Computed values

Calculations on tetragonal U$_{2}$N$_{2}$Po in I4/mmm, #139 with DFT (r2SCAN) yield a m(U) of 1.61 μ_B, a m(N) of -0.13 μ_B and a m(Po) of -0.07 μ_B.
With DFT (r2SCAN), we obtain for monoclinic PuZrF$_{7}$ in P2$_{1}$, #4 a m(Pu) of 4.38 μ_B.
Calculations on monoclinic Ag$_{3}$Ni$_{3}$PtO$_{8}$ in C2/m, #12 with r2SCAN+U yield a m(Pt) of -0.12 μ_B.
Calculations on hexagonal Sc$_{3}$CoRu$_{2}$Ga$_{3}$ in P-62m, #189 with DFT (r2SCAN) yield a m(Co) of 0.79 μ_B and a m(Ru) of -0.06 μ_B.
With DFT (r2SCAN), we obtain for orthorhombic V$_{2}$MoCr$_{3}$ in Cmmm, #65 a m(V) of -1.09 μ_B and a m(Mo) of -0.65 μ_B.
Calculations on Sc6FeZn5 in Immm with DFT (r2SCAN) yield a m(Fe) of 1.84 μ_B.
Calculations on monoclinic Ac$_{3}$ZnGe in C2/m, #12 with DFT (r2SCAN) yield a m(Zn) of -0.04 μ_B.
With DFT (r2SCAN), we obtain for rhombohedral Zr$_{3}$Co$_{8}$Zn in R3m, #160 a m(Zn) of -0.03 μ_B.
Calculations on monoclinic ZrMn$_{6}$Fe$_{6}$ in Cm, #8 with DFT (r2SCAN) yield a m(Zr) of -0.63 μ_B.
With DFT (r2SCAN), we obtain for orthorhombic LiAm$_{2}$O$_{3}$ in Immm, #71 a m(Am) of 5.76 μ_B.
Calculations on Co3Ni12Rh in P4/mmm with DFT (r2SCAN) yield a m(Rh) of 0.77 μ_B.
Calculations on K2MoI4Cl2 in C2/m with r2SCAN+U+rVV10 yield a m(Mo) of 1.53 μ_B.
Calculations on Eu2PuMoO6 in C2/m with r2SCAN+U yield a m(Eu) of 6.43 μ_B, a m(Pu) of 3.63 μ_B and a m(Mo) of 1.62 μ_B.
With DFT (r2SCAN), we obtain for rhombohedral V$_{3}$Cr$_{2}$Al$_{2}$ in R-3m, #166 a m(Cr) of 2.28 μ_B.
With DFT (r2SCAN), we obtain for CaLa in P-3m1 a m(Ca) of -0.10 μ_B and a m(La) of 0.21 μ_B.
Calculations on cubic Cu$_{3}$MnSe$_{4}$ in P-43m, #215 with DFT (r2SCAN) yield a m(Cu) of -0.17 μ_B, a m(Mn) of 3.04 μ_B and a m(Se) of -0.12 μ_B.
With DFT (r2SCAN), we obtain for D019 Sc$_{3}$In a m(Sc) of 0.46 μ_B and a m(In) of -0.09 μ_B. In experiments on Sc3In (P63/mmc), the ordered moment is 0.045 μB (for Sc, zero-field magnetization extrapolated to T = 0).
With DFT (r2SCAN), we obtain for orthorhombic CrAu$_{14}$In in Amm2, #38 a m(Cr) of 3.86 μ_B.
Calculations on cubic HfTiCoIr in F-43m, #216 with DFT (r2SCAN) yield a m(Hf) of -0.05 μ_B, a m(Ti) of 0.14 μ_B, a m(Co) of 1.64 μ_B and a m(Ir) of 0.20 μ_B.
With r2SCAN+U, we obtain for FePuF6 in P-1 a m(Fe) of 3.72 μ_B and a m(Pu) of -3.80 μ_B.
Calculations on tetragonal Mg$_{30}$ZnCrO$_{32}$ in P4/mmm, #123 with r2SCAN+U yield a m(Cr) of 3.16 μ_B.
Calculations on monoclinic Y$_{2}$AgC in P2$_{1}$/m, #11 with DFT (r2SCAN) yield a m(Ag) of 0.06 μ_B and a m(C) of -0.05 μ_B.
Calculations on tetragonal VNi$_{12}$In$_{3}$ in P4/mmm, #123 with DFT (r2SCAN) yield a m(V) of -0.08 μ_B.
With DFT (r2SCAN), we obtain for tetragonal HfMnRu$_{2}$ in P4/mmm, #123 a m(Hf) of -0.05 μ_B, a m(Mn) of 3.69 μ_B and a m(Ru) of -0.07 μ_B.
With DFT (r2SCAN), we obtain for monoclinic KEu(SeO$_{3}$)$_{2}$ in C2/c, #15 a m(Eu) of 6.02 μ_B.
Calculations on monoclinic Na$_{2}$Np$_{2}$VS$_{6}$ in C2/m, #12 with DFT (r2SCAN) yield a m(Np) of 3.09 μ_B and a m(V) of 2.22 μ_B.
With DFT (r2SCAN), we obtain for Eu2RuH6 in Fm-3m a m(Eu) of 6.76 μ_B.
With DFT (r2SCAN), we obtain for gamma-K$_{5}$YbMo$_{4}$O$_{16}$ a m(Yb) of 0.94 μ_B.
Calculations on monoclinic BaSr$_{2}$Cr$_{2}$O$_{8}$ in C2, #5 with r2SCAN+U yield a m(Cr) of 0.78 μ_B.
Calculations on YFe11Si in C2/m with DFT (r2SCAN) yield a m(Y) of -0.35 μ_B and a m(Si) of -0.13 μ_B.
Calculations on triclinic Sr$_{4}$Hf$_{3}$IrO$_{12}$ in P-1, #2 with DFT (r2SCAN) yield a m(Ir) of 0.47 μ_B.
With r2SCAN+U, we obtain for orthorhombic CrAmO$_{3}$ in Pnma, #62 a m(Am) of 5.45 μ_B.